## monoclinic potassium hexachlorostannate
r²SCAN and r²SCAN+rVV10 results
static k value: 6

## In7Te10 (R32, rhombohedral)
r²SCAN+rVV10 results
static k value: 12

## KP2S6Sm (P21, monoclinic)
r²SCAN results
static k value: 8

## lithium zinc bromide (Li2ZnBr4) (P-42m, tetragonal)
r²SCAN results
static k value: 5

## InAl4P5 (Imm2), +4.5% shear strain between [100] and [001]
GGA-PBEsol results
static k value: 11

## O5PSb (C2/c, monoclinic)
HSE results
static k value: 7

## ordered Sr0.5Ca0.5ZnCl4 (I-4, tetragonal), +3.6% shear, axes [001] and [110]
r²SCAN results
static k value: 9

## CaF6W (R-3, rhombohedral)
r²SCAN+U and HSE06 results
static k value: 5

## sodium tetrachlorozincate (Na2ZnCl4) (Cmmm, orthorhombic)
GGA-PBEsol results
static k value: 7

## HfNbO6Y (P-31c, trigonal), fixed LaHfNbO6 cell
GGA-PBEsol results
static k value: 70

## SrGaTaO5 (C2/c)
r²SCANh results
static k value: 22

## 2H-gallium(II) sulfide
HSEsol results
static k value: 7
observed: static permittivity 8.63 (average over crystal directions)

## ordered Mg0.5Cd0.5O (R3m, rhombohedral)
r²SCAN results
static k value: 8

## AlNiS7Y3 (P63, hexagonal)
r²SCAN and HSE06 results
static k value: 15

## La3LuO6 (P3m1, trigonal), +1.2% uniaxial deformation along [0001]
r²SCAN results
static k value: 25

## AuNa3S2 (R-3c, rhombohedral)
r²SCAN results
static k value: 7

## barium hexatitanate (BaTi6O13) (P-1, triclinic)
r²SCAN results
static k value: 46

## Ag2Al2Bi2Cl8S3 (P-62c, hexagonal)
r²SCAN and r²SCAN+rVV10 results
static k value: 9

## GeSc2Se4 (Fd-3m, cubic)
r²SCAN and r²SCAN+rVV10 results
static k value: 21

## Ba2TmInSe5 (Cmc21)
r²SCAN and r²SCAN+rVV10 results
static k value: 13

## Al3BN4 (P-43m, cubic)
r²SCAN+D4 results
static k value: 10

## O2RbSb (C2/c, monoclinic)
r²SCAN+D3(BJ) results
static k value: 9

## barium manganese fluoride (BaMnF4) (Cmc21, orthorhombic)
PBEsol+U results
static k value: 12

## yttrium oxybromide (YOBr) (P4/nmm, tetragonal)
GGA-PBEsol results
static k value: 13